Simulation summary

## Ba-Rh-Sn compound Ba2Rh3Sn5 (#72)
r²SCAN results
cell volume per atom: 24 Å3/atom

## C14H18N4O3 (#2)
r2SCAN+rVV10 results
cell volume per atom: 9 Å3/atom

## Sc3Ru2Pt (P4/mmm)
PBEsol results
cell volume per atom: 16 Å3/atom

## Ca3RhCu (P21/m), +0.8% biaxial strain in the (100) plane
r²SCAN results
cell volume per atom: 25 Å3/atom

## Na2FeGeCl6 (#1)
r2SCAN+U results
cell volume per atom: 24 Å3/atom

## Mg-Cu-Ag compound MgCuAg2 (#225)
r²SCAN results
cell volume per atom: 16 Å3/atom

## CsRb2TcO4 (I-42m)
r²SCAN results
cell volume per atom: 22 Å3/atom

## CdHg4Se3STe (#20), biaxially strained by +1% in the (010) plane
PET-MAD-S 1.6 (machine-learned potential) results
cell volume per atom: 30 Å3/atom

## hcp Co
r²SCAN results
cell volume per atom: 11 Å3/atom
experiment: volume = 11.08 Å³/atom (diffraction)

## ZnNiTe3O8 (C2)
r2SCAN+U results
cell volume per atom: 14 Å3/atom

## Ba-Au compound Ba5Au3 (#193)
r²SCAN results
cell volume per atom: 38 Å3/atom

## Zr3Pd4In2 (P-3m1), at 9 GPa
HISS results
cell volume per atom: 17 Å3/atom